Sr3Rh2Ge7 (space group Cmmm) | DFT (r2SCAN) | rhodium electric field gradient (V_zz) -3.15 ×10²¹ V/m² | EFG asymmetry (Rh) 0.31
Na4UO5 (100) surface (space group I4/m, #87), top layer Na, then O and Na, from the bulk band edges | hybrid DFT (HSE06) | surface electron affinity (EA) 1.13 eV
LaOCl(001)–Rh(111) interface | r²SCAN+rVV10 (remark: this method failed a lab check: a work of adhesion's change between two substrates) | ideal work of separation 0.65 J m-2 | work of adhesion (lesser of the work of separation and twice the metal surface energy) 0.65 J m-2 | angle of contact 139 degrees
Dy2Fe17C3 (space group R-3m) | DFT (r2SCAN) | cell volume per atom 12.4 Å3/atom
CdF2, two-dimensional (2D) nanosheet | DFT-LDA | IP 9.02 eV
alpha-CuMoO4 (space group P-1, #2) | DFT (r2SCAN) | C24 -10.6 GPa | C25 0.2 GPa | C26 3.5 GPa | C34 2.4 GPa | C35 -0.5 GPa | C36 0.0 GPa
Zr3Ge3Ta2C2 (space group Fmmm) | PET-MAD-S 1.6 (machine-learned potential) | modulus of rigidity (Hill average) 55.71 GPa | modulus of elasticity (Hill average) 146.6 GPa | highest zone-center phonon frequency of the computed cell 785.4 1/cm | Poisson's ratio (Hill) 0.316 | polycrystalline P-wave velocity 4.856 km/s | transverse wave speed c_T in a polycrystalline solid 2.519 km/s
cubic InSb(110) on top of cubic MgAl2O4(110) | r²SCAN+rVV10 | ideal work of separation 0.54 J m-2 | shortest interatomic distance across the interface 2.17 Å | interfacial dipole energy 0.09 eV
SrCaO2 (space group I41/amd), O vacancy | r²SCAN with HSE06 band edges (remark: further charges may be stable) | zero-phonon line for electron capture in charge state +2 2.69 eV | Franck–Condon shift for electron capture at charge +2 0.83 eV | average phonon energy for electron capture in charge state +2 48 meV | lower limit on the Huang–Rhys factor for electron capture by a center of charge +2 17.3 | classical barrier for nonradiative electron capture in the +2 charge state 1.03 eV | PL peak position for radiative electron capture by the +2 charge state 1.86 eV
SrCa3Sn4O12 (space group Pm, #6) | DFT (r2SCAN) (remark: signs depend on the cell's orientation) | 23 component of the linear electro-optic tensor r -0.05 pm/V | 13 component of the linear electro-optic tensor r 0.05 pm/V | 21 component of the linear electro-optic tensor r 0.05 pm/V | 33 component of the linear electro-optic tensor r 0.03 pm/V
chalcopyrite AgGaS2, (100) plane strained biaxially by +2.4% | r²SCAN0 | calculated E_g^dir 3.130 eV | median ħω of optical transitions 7.954 eV; vs observed: unstrained AgGaS2 (I-42d): band gap 2.73 eV (direct)
cristobalite-like GeSe2 (space group I-42d, #122), antimony-for-germanium substitution, at the allowed chemical potentials that minimize its formation energy | r²SCAN+rVV10 with HSE06 band edges | energy of formation for net charge +1 with the electron chemical potential at the VBM 0.04 eV | energy of formation for net charge 0 with the electron chemical potential at the VBM 1.08 eV | energy of formation for net charge -1 with the electron chemical potential at the VBM 2.18 eV
NiAs-type TiSb (space group P63/mmc), (20-23) surface | DFT (r2SCAN) | surface energy per unit area 1.07 J m-2
SbTeSe4 (space group P2/m, #10) | r²SCAN+rVV10 | exfoliation energy 21.2 meV/Å² | exfoliation energy per atom 92 meV atom⁻¹ | density of states D(E_F) of the free-standing layer 0.49 per eV per atom | work function W of the 2D sheet 5.39 eV | geometric thickness of one layer (without vdW radii) 3.35 Å
La4PtN2Te2 (space group C2/m, #12) | r²SCAN+rVV10 | cell volume per atom 26.5 Å3/atom
InGa3Al2P6 (space group Pmm2) | DFT (PBEsol) | bulk modulus K 82 GPa
cubic perovskite BaIrO3 | vdW-DF3-opt2 | E_form -1.72 eV atom⁻¹
MgZn7O8 (space group P3m1), (21-30) surface, ending in half a plane of Zn2O2 over half a plane of Zn2O2, half a plane of Zn2O2, MgO (out of MgZnO2) and Zn2O2 and, on the other side, ending in ZnO (out of MgZnO2) over half a plane of Zn2O2, half a plane of Zn2O2, half a plane of Zn2O2 and MgZnO2 | DFT (r2SCAN) | mean surface excess energy per unit area 1.23 J m-2 | filled surface-state level above E_v 0.16 eV | mean direction-averaged surface stress (tensile positive) -0.9 N/m
V4O9 (space group Pnma, #62) | r²SCAN+U | bare intraband plasma frequency ħω_p 1.31 eV | minimum Drude plasma frequency over polarization directions 0.05 eV | lowest volume plasmon energy E_p 0.91 eV | width of the transparency window above the plasmon 0.36 eV | solar absorptance of an opaque sample 79 % | visible transmittance T_vis at a film thickness of 10 nm 79 %
tetragonal zirconia-type HfO2(101)–Ni(001) interface | r²SCAN+rVV10 (remark: this method failed a lab check: a work of adhesion's change between two substrates) | ideal work of separation 1.66 J m-2 | work of adhesion (lesser of the work of separation and twice the metal surface energy) 1.66 J m-2 | angle of contact 115 degrees
MgAl2SiN4 (space group I-42m), electrons | HSE06+SOC | maximum PF/τ at 600 K with a Seebeck coefficient of at least 100 μV/K in magnitude 7.3 ×10¹⁰ W/(m K² s) | maximum PF/τ at 900 K with a Seebeck coefficient of at least 100 μV/K in magnitude 15 ×10¹⁰ W/(m K² s)
EuPSe3 (space group P21/c, #14) | r²SCAN+rVV10 | spacing between the uppermost valence band and the next one of like spin 0.00 eV | splitting between the highest spin-up and highest spin-down valence states 1.96 eV
KNO2 (space group Amm2, #38) | LAK | cell volume per atom 15.0 Å3/atom; vs observed: KNO2 (Cm): volume 18.41 Å³/atom (diffraction)
RbPtPb (space group C2/m, #12) | DFT (r2SCAN) | hyperbolic window width 1.47 eV | mean imaginary part of the interband dielectric function from 800 to 2500 nm 20
In2PbBr2I2 (space group C2/m), +0.8% biaxial strain in the (100) plane | DFT (PBEsol) (remark: without LO-TO splitting) | top zone-centre optical mode 115 1/cm
cubic InP (space group F-43m, #216), pair made of antisite phosphorus on the indium sublattice and an indium-site vacancy | hybrid DFT (HSE06) (remark: P_In–v_In(+1) can rearrange into a lower defect; P_In–v_In can rearrange into a lower defect; v_In can rearrange into a lower defect) | binding energy (P_{In}^•• + V_{In}′ -> (P_{In}-V_{In})^•, positive means attraction) 1.09 eV
W3Hf/HfO2 | DFT (r2SCAN) (remark: a learned potential made the glass; this method failed a lab check: effective work function on HfO₂) | effective metal work function 3.663 eV
a-SiC (atomic ratio Si:C = 14:86, 2.152 g/cm3) | r²SCAN+rVV10 (remark: a learned potential made the glass) | E-modulus 200.032 GPa | mean number of nearest neighbours 3.208 | average bond distance 1.602 Å | formation energy 0.582 eV atom⁻¹ | pressure -4.369 GPa
β-TaNO, copper-for-tantalum substitution, substituted fraction x = 1/8 | DFT (r2SCAN) | cell length a 4.991 Å | b-axis length 4.982 Å | c-axis lattice parameter 5.197 Å | average nearest-neighbor distance at the 7-coordinate dopant site 2.119 Å | change in cell volume per atom -0.193 %
BaSi2 (space group P4332) | DFT (PBEsol) | lowest ω_opt(Γ) (< 0 if imaginary) 54.51 1/cm
Ba3Pb4Ge2 (space group P-3m1, #164) | DFT (r2SCAN) | calculated band-gap energy 0.00 eV
Ba12Sb5P2 (space group C2/m, #12) | r²SCAN+rVV10 | Ba 5d PDOS at E_F (states/eV/Ba atom) 0.18 | Sb 5s PDOS at E_F (states/eV/Sb atom) 0.011 | Sb 5p PDOS at E_F (states/eV/Sb atom) 0.054 | P 3p PDOS at E_F (states/eV/P atom) 0.026